First-principles data

NiAs-type NiBi; DFT (r2SCAN); calculated density: 11.56 g/cm3; cohesive energy of the solid: 3.44 eV atom⁻¹; N(E_F): 0.63 per eV per atom
Ti2Pt2GeSi (P-4m2, No. 115); PET-OMAD-S (machine-learned potential); volume per atom: 17 A^3/atom
GaAl2P3 (I-4m2, No. 119), constrained to the GaAl2As3 lattice; HSE06@PBE; calculated band gap: 2.4 eV
RbBaNiO3 (P2_1/m, No. 11); r2SCAN+U; ΔH_f: -1.8 eV atom⁻¹
In2NP (P3m1, No. 156); DFT (PBEsol); second-order elastic constant C33: 169.8 GPa; second-order elastic constant C44: 26.67 GPa; VRH Poisson's ratio: 0.340; empirical Vickers hardness estimate: 4.668 GPa; longitudinal sound speed in the polycrystalline material: 4.744 km s⁻¹; S-wave velocity of the polycrystalline material: 2.337 km s⁻¹
Li4ScMgBi3 (C222_1, No. 20), start: r²SCAN; G₀W₀@r2SCAN; smallest vertical quasi-particle gap at the G₀W₀ level with an r²SCAN reference: 1.99 eV; minimum direct gap minus fundamental gap from G0W0 on top of r2SCAN: 0.08 eV
hcp Mg (P63/mmc); RPBE; volume per atom: 24 A^3/atom [experiment: volume = 23.24 Å³/atom (diffraction)]
NaGeN (P63mc); DFT (PBE); volume per atom: 15 A^3/atom
InNb2HTe4 (R3m); DFT (PBE); ΔH_f: -0.4 eV atom⁻¹
CrFeBe4 (F-43m, No. 216); DFT (r2SCAN); net magnetic moment μ: 0.0 μB per atom
NaAu2Sb (Fm-3m, No. 225); PBEsol+SOC; calculated band gap: 0.0 eV
Lu2ScInN4 (R3m, No. 160); DFT (PBEsol); directionally averaged hole effective mass (harmonic mean): 0.402 m_0
Li5GaSe4 (I-42m); HSEsol; calculated direct band gap: 3.14 eV; calculated density: 3.53 g/cm3; energy above the convex hull of competing phases: 86 meV/atom [experiment: Li5GaSe4 (monoclinic Li5GaS4-type, P21/m): band gap = 3.2 eV (powder, diffuse reflectance spectroscopy)]
Li2CoO3 (C2/m, No. 12), double counting: following, kelvin: 600; PBEsol+DMFT at 600 K; share of the density of states projected onto magnetic ions at the poorer gap edge in dynamical mean-field theory (0 if there is no gap or a wide band sets it): 0.0 %
SrLa5Cd2 (P4/mmm); DFT (r2SCAN); calculated density: 6.06 g/cm3; cohesive energy of the solid: 3.13 eV atom⁻¹
Mg8Mo5Pd7 (P4/mmm, No. 123); DFT (PBEsol); volume per atom: 16 A^3/atom